Experimental results

formula	unit cell volume (lab-measured) [Å³]
TmInAu2 (Fm-3m, Z = 4, diffraction)	322.3
Fe1.5Cr0.5Nb (alloy, C14, P63/mmc, 12 atoms per cell, powder, XRD Rietveld)	162.8
KGaI4 (P21/c, 24 atoms per cell, diffraction)	1043
Sr2Cu6P5 (I4/mmm, 26 atoms per cell, 293 K, powder X-ray diffraction)	417.6
LuIO (P4/nmm, Z = 2, 293 K, diffraction)	136.8
C9H4N2O (C2/m, Z = 4, 296 K, diffraction)	642.6
PBr2N (Pnma, 48 atoms per cell, diffraction)	1278
SrCaPb (Pnma, 12 atoms per cell, single crystal, single-crystal X-ray diffraction)	430.1
H8C5N2O2 (Pnma, 68 atoms per cell, 150 K, diffraction)	623.7
C7H9BrCuN (C2/c, 152 atoms per cell, 298 K, diffraction)	1681
SrTe (Fm-3m, 8 atoms per cell, powder, X-ray diffraction)	295.3
Rb2Mo6S6 (Tl2Mo6Se6 type, P63/m, 14 atoms per cell, powder, X-ray diffraction)	306.6
Ni2In (β, NiAs type, P63/mmc, Z = 2)	77.1
HoMnO3 (hexagonal, P63cm, Z = 6)	373.1
V3Si (A15, Cr3Si type, Pm-3n, Z = 2)	104.5
CaMn2O4 (Pbcm, 28 atoms per cell, 2 K, diffraction)	298
Sb (A7, R-3m, hexagonal axes, 6 atoms per cell)	179.8
Tb4RhIn (F-43m, Z = 16, X-ray diffraction)	2517
YMnO3 (P63cm, Z = 6, single crystal, powder X-ray diffraction of ground crystal)	372.9
Al2Ag2Bi2S3Cl8 (P-62c, 34 atoms per cell, X-ray diffraction)	914.7
Gd7Pd3 (P63mc, 20 atoms per cell, diffraction)	541.3
Tm2Sn2O7 (Fd-3m, 88 atoms per cell, experimental value quoted from Denisova et al.)	1103
CuH4Pb2Cl2O4 (P4mm, Z = 1, diffraction)	190.2
GeH9C2NO (Pnma, Z = 4, 153 K, diffraction)	557.8
K4In2Si8O21 (P21/c, Z = 2, 296 K, diffraction)	1013
LaCo2B2 (I4/mmm, 10 atoms per cell, powder, X-ray diffraction)	133.6
La2Mg17 (P63/mmc, 38 atoms per cell, diffraction)	951.8
K3IO5 (P4/ncc, Z = 4, diffraction)	636.3
C7H8CuN4S2 (P-1, Z = 2, 100 K, diffraction)	486.4
LiH7C4O6 (P21/c, 72 atoms per cell, 100 K, diffraction)	651.4
BaTiSi3O9 (benitoite, P-6c2, Z = 2)	372.7
MgEr2Se4 (normal spinel, Fd-3m, Z = 8, powder, XRD)	1529